Calculated properties

According to HSE06, CsTlCu<sub>2</sub>Ge<sub>2</sub>Se<sub>6</sub> (P4cc) has a calculated minimum direct band gap of 2.26 eV, a density ρ of 4.99 g cm⁻³ and a formation energy with respect to competing phases of 43 meV atom⁻¹. At the r2SCAN+rVV10 level, CsTl3Br6 (P21/c) shows a calculated minimum direct band gap of 1.88 eV and a calculated band-gap energy (incl. SOC) of 1.72 eV. According to HSE06, Bi<sub>6</sub>TiO<sub>8</sub>(PO<sub>4</sub>)<sub>2</sub> (C2) has a calculated minimum direct band gap of 4.10 eV, a calculated band-gap energy (incl. SOC) of 3.79 eV and a calculated minimum direct band gap with spin-orbit coupling of 3.80 eV. At the r2SCAN+rVV10 level, Cs<sub>2</sub>GeCl<sub>4</sub> (Cmcm) shows a calculated minimum direct band gap of 2.28 eV. According to HSE06, Fe<sub>2</sub>AlO<sub>4</sub> (I-4m2) has a calculated minimum direct band gap of 0.54 eV. According to HSE06, LaCrIrO<sub>6</sub> (P-31c) has a calculated minimum direct band gap of 1.51 eV. According to HSE06, NaLi2NpO4 (Cm) has a calculated minimum direct band gap of 3.42 eV. According to HSE06, chalcopyrite MgSiAs<sub>2</sub> (I-42d) has a calculated minimum direct band gap of 1.80 eV. Experimentally, MgSiAs2 (I-42d) has a band gap of 1.83 eV.